{"compound": "Co₅TiSc₄", "space_group": "P4/mmm, #123", "method": "DFT-r2SCAN", "shear modulus [GPa]": 71, "Young's modulus of elasticity [GPa]": 175}
{"compound": "L12 FeNi3", "space_group": "Pm-3m", "method": "DFT-r2SCAN", "maximum local magnetic moment [μB]": 3.19, "magnetic polarization J [T]": 1.43, "magnitude of the spin polarisation of the Fermi-level density of states [%]": 57, "energy advantage of parallel spin alignment over the best alternative arrangement [meV per magnetic atom]": 112, "experimental value": "ordered moment 2.97 μB (for Fe, neutron diffraction), saturation magnetisation 1.257 T (Cu3Au type, ordered, approximate)"}
{"compound": "SmCoIn5", "space_group": "P4/mmm", "method": "DFT-r2SCAN", "ρλ product along the least favorable axis [×10⁻¹⁶ Ω m²]": 30.7}
{"compound": "NbAg₃Te₂S₂", "space_group": "Cmm2, #35", "system": "at a temperature of 300 K", "method": "r²SCAN+rVV10", "κL [W m-1 K-1]": 2.1, "lattice contribution to thermal conductivity in the isotopically pure limit [W m-1 K-1]": 2.1, "lattice thermal conductivity at a grain size of 100 nm [W m-1 K-1]": 1.1, "thermal diffusivity α (lattice only) [mm²/s]": 1.5, "isochoric heat capacity Cv [MJ/(m³ K)]": 1.34, "heat-capacity-weighted anharmonic linewidth-to-frequency ratio in percent": 3.1}
{"compound": "Ti₃Si₂", "space_group": "P4/mbm, #127", "system": "(310) slab", "method": "DFT-r2SCAN", "surface energy σ [J/m²]": 2.37}
{"compound": "ZnAg₂Mg₄", "space_group": "R3̄m, #166", "method": "DFT-r2SCAN", "⟨q_Bader⟩(Mg) [e]": 1.48, "⟨q_Bader⟩(Ag) [e]": -2.35, "⟨q_Bader⟩(Zn) [e]": -1.21}
{"compound": "Mg2SnS4", "space_group": "Pnma", "system": "S on Sn's site, in the growth that favours it most", "method": "r²SCAN with HSE06 band edges", "defect formation energy with EF halfway between the VBM and CBM [eV]": 2.23}
{"compound": "Al₂CuIr", "space_group": "Cmme, #67", "system": "substitutional Sn impurity at the Al site (12-fold site), 1 out of 24", "method": "DFT-r2SCAN", "ΔE_sub [eV]": 2.68}
{"compound": "Sn₂AuFr", "space_group": "Cmcm, #63", "method": "DFT-r2SCAN", "electric field gradient (EFG) Vzz at francium nuclei [×10²¹ V/m²]": -15.0, "η of the EFG at Fr": 0.46, "electric field gradient (EFG) Vzz at tin nuclei [×10²¹ V/m²]": -5.81, "η of the EFG at Sn": 0.05}
{"compound": "Cs2HgI4", "space_group": "P21/m", "method": "r²SCAN+rVV10", "electron effective mass me* along the b direction [m_0]": 0.34, "conduction-band effective mass at 15° from [101] [m_0]": 0.62, "conduction-band effective mass at 6° from [101̄] [m_0]": 1.3}
{"compound": "AgInTe₂(001)/AgI(100) heterointerface, fit 2", "method": "r²SCAN+rVV10 with dielectric-dependent hybrid r²SCAN band edges", "remark": "not checked against measurements", "Ev(film) - Ev(substrate) [eV]": 0.73, "Ec(film) - Ec(substrate) [eV]": -1.31}
{"compound": "InZn₅", "space_group": "P4/mmm, #123", "method": "DFT-r2SCAN", "λ_dip (reflectance) [nm]": 600, "R at the reflectance dip [%]": 80}
{"compound": "Ir(001) deposited on C(001) (diamond structure)", "method": "r²SCAN+rVV10 with HSE06 band edges", "electron injection barrier [eV]": 4.44}
{"compound": "D022 VAl3", "space_group": "I4/mmm", "system": "Si substituting for V, 1 in 9", "method": "vdW-DF-cx", "electronic DOS in a window of about ±0.4 eV centered on the Fermi energy [states/eV per atom]": 0.466}
{"compound": "AgNi₂CoN", "space_group": "P4/mmm, #123", "method": "DFT-r2SCAN", "Re(ε) at 633 nm": -0.28, "absorptive part ε2 of the complex permittivity for 633 nm light": 15}
{"compound": "LaCu2Si2", "space_group": "I4/mmm", "system": "(101) surface, ending in half a plane of La over Cu", "method": "DFT-r2SCAN", "surface energy σ [J/m²]": 1.50}